First-principles data

A15 Fe (Pm-3n) / MEAM (force field) / volume 12.0 Å³ per atom [observed: Fe (Im-3m): volume 11.70 Å³/atom (8 K, diffraction)]
Ba4La3Te8Y (R-3m) / r2SCAN+rVV10 / volume 37.0 Å³ per atom
Nb2Pd (P4/nmm) / TPSS / volume 17.1 Å³ per atom
AgAl2CuTe4 (I-42m) / optB88-vdW / volume 29.5 Å³ per atom
C16H6S6 (C2/c), P = 1 GPa / HSE06+D3(BJ) / volume 11.8 Å³ per atom [observed: C16H6S6 (C2/c) at ambient pressure: volume 12.73 Å³/atom (160 K, diffraction)]
tungsten monophosphide (I41md) / MS1 / volume 14.4 Å³ per atom [observed: WP (Pnma): volume 14.39 Å³/atom (diffraction)]
huntite-type lanthanum scandium borate / DFT (r2SCAN) / volume 11.1 Å³ per atom [observed: LaSc3(BO3)4 (Cc): volume 11.10 Å³/atom (diffraction)]
Cu2FePd (P4mm) / DFT-PBEsol / volume 12.3 Å³ per atom
CHfNTi (R3m) / DFT (r2SCAN) / volume 11.0 Å³ per atom
Au2InSi3Sn2 (P3m1) / DFT (r2SCAN) / volume 22.8 Å³ per atom
CaCu2P2 (P4/nmm) / DFT (r2SCAN) / volume 15.7 Å³ per atom
CaNb18O45 (C2/m) / DFT (r2SCAN) / volume 13.8 Å³ per atom
Fe2HfO8Pa (I-4m2) / r2SCAN+U / volume 12.7 Å³ per atom
AlAs4Ga3In2P2 (P1) / DFT (r2SCAN) / volume 23.6 Å³ per atom
NbIrPb (F-43m) / WC / volume 20.4 Å³ per atom
CePd2Sn3 (Pbcm) / DFT (r2SCAN) / volume 22.7 Å³ per atom